{"compound": "Be3Au4", "space_group": "#139", "method": "r²SCAN", "ε′(633 nm)": -17, "imaginary permittivity ε″ at 633 nm": 22}
{"compound": "C9H15NO2", "space_group": "P1", "method": "r²SCAN+rVV10", "stiffness coefficient c11 [GPa]": 19.8, "stiffness coefficient c12 [GPa]": 3.5, "stiffness coefficient c13 [GPa]": 13.3, "stiffness coefficient c22 [GPa]": 27.5, "stiffness coefficient c23 [GPa]": 4.1, "stiffness coefficient c33 [GPa]": 22.2}
{"compound": "NbLi7O6", "space_group": "#146", "system": "O-site vacancy, Wyckoff position 9b at (0.05, 0.68, 0.1)", "method": "r²SCAN with HSE06 band edges", "remark": "The perfect crystal gains by a distortion that a defect or a carrier set off in another calculation, so it is probably unstable at 0 K, and these numbers are for the undistorted form", "zero-phonon line (ZPL) for hole capture at q = +1 [eV]": 3.24, "relaxation energy for hole capture in charge state +1 [eV]": 1.19, "mean phonon energy of the q → q + 1 hole-capture transition with q = +1 [meV]": 66, "lower-bound estimate of the Huang–Rhys parameter S for hole trapping in charge state +1": 17.9, "classical energy barrier for hole capture by multiphonon emission at charge +1 [eV]": 0.89, "vertical emission energy for radiative hole capture by the +1 state [eV]": 2.05}
{"compound": "UB2", "space_group": "P6/mmm", "method": "r²SCAN", "modulus of rigidity [GPa]": 214, "Young's modulus E [GPa]": 476, "Poisson's ratio (μ)": 0.11, "density [g/cm³]": 12.9, "bulk modulus −V(∂P/∂V) [GPa]": 204, "universal anisotropy index (5G_V/G_R + K_V/K_R − 6)": 0.12, "lab value": "shear modulus 145.5 GPa (polycrystal, resonant ultrasound), Young's modulus 316.3 GPa (polycrystal, resonant ultrasound), density 12.7 g/cm³ (hexagonal), bulk modulus 216 GPa"}
{"compound": "CoNiLa2O6", "space_group": "#14", "method": "r²SCAN+U", "energy separation between the spin-up and spin-down valence band maxima [eV]": 0.57, "conduction band edge splitting ΔE_c between spin channels [eV]": 0.99}
{"compound": "Al2Ga2BAs5", "space_group": "#160", "system": "biaxial ε_∥ = +1.5%, (10-10) plane", "method": "r²SCAN", "wavenumber of the lowest-lying optical phonon at the Brillouin zone centre (negative if imaginary) [cm^-1]": 48.04}
{"compound": "(100)-oriented Sn2Ag4Au3 surface", "space_group": "#12", "system": "8.9 Å thick film", "method": "HSE", "remark": "doubtful: it includes the strain energy of another functional's geometry", "surface energy [J m-2]": 0.78}
{"compound": "Cd4Hg3Te6I2", "space_group": "#8", "method": "r²SCAN", "computed band gap [eV]": 1.14}
{"compound": "YBaF5", "space_group": "#11", "method": "r²SCAN", "ΔE_hull [meV/atom]": 62, "cohesive energy of the solid [eV/atom]": 5.84, "density [g/cm³]": 4.68}
{"compound": "(110)-oriented Sn5Te6 surface", "space_group": "#12", "system": "6.2 Å thick film", "method": "HSE", "DOS within ~0.2 eV of E_F [states/eV per atom]": 0.319}
{"compound": "Au4Zr3Ge2", "space_group": "#189", "method": "r²SCAN", "Ge quadrupolar coupling constant C_Q (absolute value) [MHz]": 31.6, "highest Ge NQR frequency [MHz]": 5.26}
{"compound": "Ti5Sb3", "space_group": "#193", "method": "r²SCAN", "NN Ti–Ti separation [Å]": 2.71, "closest Ti–Sb contact distance [Å]": 2.72}